Experiment gives Ga3Hf2 (Fdd2) a volume of 17.53 Å³/atom (diffraction). According to r2SCAN meta-GGA, orthorhombic Ga$_3$Hf$_2$ in Fdd2, No. 43 has a volume of 17.4 Å³ per atom.